Compound  Space group  System  measured  Method  Remark  Result
BiLaS  P4/nmm, No. 129  -  -  DFT-HSE06  -  calculated E_g (with SOC) 0.00 eV
Sn2ZnAu6  Cmmm, No. 65  -  -  DFT-r2SCAN  -  width of the hyperbolic frequency range 0.00 eV; mean ε2 over 800–2500 nm (interband only, no Drude term) 73
Sc3Se2S2  C2/m  (101) surface  -  r2SCAN+rVV10  -  WF 3.8 eV
zinc-blende boron phosphide  F-43m, No. 216  -1% biaxial strain in the (110) plane  -  GFN1-xTB (tight binding)  -  E_strained − E_unstrained 3.003 meV/atom; ⟨σ_∥⟩ (tension positive) -4.107 GPa
Ni2Ti4O  Fd-3m, No. 227  -  -  DFT-r2SCAN  -  3d-projected electron count per Ti site in the occupied bands 2.9; Ti 3d-band center vs. E_F (occupied states) -1.84 eV; 3d-projected electron count per Ni site in the occupied bands 8.8; Ni 3d-band center vs. E_F (occupied states) -2.40 eV; 2p-projected electron count per O site in the occupied bands 4.9; O 2p-band center vs. E_F (occupied states) -7.52 eV
Sb2Se3  -  sheet  -  DFT-PBEsol  doubtful: it relaxed to a cell whose proportions differ from the given one's by over 8%  VBM depth below vacuum 5.2 eV
PrAsTe  Pnma, No. 62  -  volume = 26.90 Å³/atom (153 K, diffraction)  DFT-r2SCAN  -  average volume per atom 28 Å³ per atom
Ca8N4S  F-43m, No. 216  at 300 K  -  DFT-r2SCAN  -  median mean free path of heat-carrying phonons 33 nm; median group speed of heat-conducting phonon modes 3.4 km s⁻¹; median τ of heat-carrying phonons 9.0 ps
CuZn3InS5  P1  Ga substituting for Zn (site 6 of 6), 1 in 12  -  DFT-r2SCAN  -  lattice parameter along the a axis 6.317 Å; unit cell dimension b 6.673 Å; unit-cell edge length c 10.25 Å; mean dopant-site bond length (CN = 4) 2.323 Å; lattice volume change on a per-atom basis 0.956 %
Zr6BBi2  P-62m, No. 189  -  -  DFT-r2SCAN  -  Zr 4d partial density of states at the Fermi level per eV per Zr atom 0.42; B 2p partial density of states at the Fermi level per eV per B atom 0.057; Bi 6s partial density of states at the Fermi level per eV per Bi atom 0.003; Bi 6p partial density of states at the Fermi level per eV per Bi atom 0.12
Al5PBi2Sb2  R3m, No. 160  +1.6% biaxial strain in the (0001) plane  -  DFT-PBEsol  without LO-TO splitting  top zone-centre optical mode 405 1/cm
V4MgO10  P21, No. 4  -  -  r2SCAN+U  -  maximum local moment m_max 0.67 μ_B; magnetization 0.00 T
La2OCl3  C2/m, No. 12  -  -  r2SCAN+rVV10  -  calculated minimum direct energy gap 1.33 eV
Hg3Cs2S4  Ibam, No. 72  -  -  r2SCAN+rVV10 and r2SCAN  -  vibrational frequency with the highest IR intensity 104 1/cm; IR intensity of the most intense mode 389 km/mol; total infrared absorption intensity 1858 km/mol; frequency of the highest polar LO mode 360 1/cm
thallium(III) bromide (TlBr3)  C2/m, No. 12  -  -  r2SCAN+rVV10  -  m_dh* 5.1 m₀; effective density of states for holes at T = 300 K 2.9e+20 cm^-3; splitting of the top two valence bands 0.00 eV
Cu5La4BaO12  P4/m, No. 83  -  -  DFT-r2SCAN  -  AFM–PM transition temperature T_N 259 K; T_ord (mean field) 459 K; Curie–Weiss temperature -368 K; width of the magnon spectrum 490 meV; highest magnon speed 190 km s⁻¹; slowest spin-wave velocity v_sw 73 km s⁻¹
BeGeAs2  I-42d, No. 122  bands: hse06, direction: fastest, kelvin: 300, field: 100, length: 50  -  ensemble Monte Carlo (on r2SCAN's valleys corrected by HSE06)  -  maximum electron drift velocity 0.77 10⁷ cm/s; field required for 90% of maximum electron velocity 22 kV/cm; drop in electron drift velocity from its peak to its value at twice the peak field 9 %; electron v_d (100 kV/cm) 0.67 10⁷ cm/s; average carrier energy for electrons under a 100 kV/cm applied field 0.276 eV; mean electron velocity over the first 50 nm of travel (E = 100 kV/cm) 1.05 10⁷ cm/s
melilite-type MnSr2Si2O7  -  -  -  r2SCAN+U  -  specific heat capacity at 300 K 0.546 J g⁻¹ K⁻¹
ordered Sc0.125Al0.875N  Cm, No. 8  at 300 K  -  DFT-r2SCAN  -  cubic force at classical thermal amplitudes (% of harmonic) 12; percentage contribution of four-phonon processes to the scattering of heat-carrying phonons 2
Fe8MnTa3  R3m, No. 160  -  -  DFT-r2SCAN  -  maximum local moment m_max 3.63 μ_B; magnetization 1.45 T; Fermi-level spin polarization magnitude 12 %; E(lowest non-FM order) − E(FM) 32 meV per magnetic atom
CdCu2GeTe2S2(100) surface  C2, No. 5  -  -  DFT-r2SCAN  may be polar  E_surf 0.7 J m-2
AtCl3  Cmc21, No. 36  +3.6% shear strain between [100] and [001]  -  M05  -  calculated VBM–CBM gap 3.3 eV
ZrCoCuS4  Imma, No. 74  electrons  -  r2SCAN + spin-orbit coupling  The undoped crystal's own electrons and holes change the coefficient by 10 μV/K or more up to 10¹⁸ per cm³ at 300 K, up to 10²⁰ at 600 K and up to 10²⁰ at 900 K, and the second set's often at heavier doping and lower temperature too. Those values hang on the gap, and on giving electrons and holes the same relaxation time. r2SCAN usually makes a gap too narrow  absolute Seebeck coefficient S(T = 600 K) at doping level N = 1e+18 cm⁻³ -54 μV/K; absolute Seebeck coefficient S(T = 600 K) at doping level N = 1e+19 cm⁻³ -180 μV/K; absolute Seebeck coefficient S(T = 600 K) at doping level N = 1e+20 cm⁻³ -286 μV/K; absolute Seebeck coefficient S(T = 600 K) at doping level N = 1e+21 cm⁻³ -134 μV/K
FeNi3Pt4  I4/mmm  -  -  DFT-r2SCAN  -  mean Bader charge on iron atoms 0.94 e; mean Bader charge on nickel atoms 0.38 e; mean Bader charge on platinum atoms -0.52 e
Cm2H4Te  R-3m, No. 166  -  -  r2SCAN shifted to the HSE06 gap  -  RI (long-wavelength limit) 2.81; ε_∞ 7.88; index of refraction at 589 nm 3.08; Δn(λ → ∞) 0.063; optical birefringence at 589 nm 0.053; photon energy at which the direct absorption coefficient reaches 1 μm⁻¹ 2.61 eV
Mo6W4TiZr  C2/m, No. 12  on the lattice of ZrTiV4Mo6  -  DFT-PBEsol  -  lowest zone-center optical phonon frequency (negative if imaginary) 132.3 1/cm
Pt3ScGe2  C2/m, No. 12  -  -  DFT-r2SCAN  -  Drude plasma frequency 2.64 eV; rms electron group velocity at E_F 3.52 ×10⁵ m/s; λ × ρ_0 26.8 ×10⁻¹⁶ Ω m²; smallest intraband plasma frequency 1.73 eV; ħω_p (max) 3.20 eV; ρλ along the most favorable axis 19.7 ×10⁻¹⁶ Ω m²
inverse perovskite SnCa3O  -  +0.75% biaxial strain in the (111) plane  -  B1WC  -  calculated VBM–CBM gap 0.6 eV
WSeS  P-3m1  S on W's site  -  r2SCAN+rVV10 with HSE06 band edges  -  ZPL (h⁺ capture at q = -1) 0.76 eV; Franck–Condon relaxation energy on hole trapping by the -1 charge state 0.04 eV; free-to-bound emission peak (radiative hole capture, initial q = -1) 0.72 eV; emission FWHM at 300 K for hole capture in charge state -1 0.10 eV
Zn2Ag2CaBa  P-3m1, No. 164  -  -  DFT-r2SCAN  -  Im ε_inter at ħω = 0.5 eV 71; Im ε_inter at ħω = 0.75 eV 30; Im ε_inter at ħω = 1 eV 29; Im ε_inter at ħω = 1.25 eV 25; Im ε_inter at ħω = 1.5 eV 19; Im ε_inter at ħω = 2 eV 11
CrMn5O8  C2/m, No. 12  at 300 K  -  r2SCAN+U  -  50% quantile of the κ_L-weighted phonon frequency distribution 75 1/cm; 90% quantile of the κ_L-weighted phonon frequency distribution 198 1/cm
C12H8AgN2O4(010) surface  P21/c, No. 14  top layer H (out of CH), then N, half a layer of C, O (out of CO), H, half a layer of C, C (out of CO), half a layer of C, C, C (out of CH) and H, from the bulk band edges  -  DFT-HSE06  -  VBM depth below vacuum 7.6 eV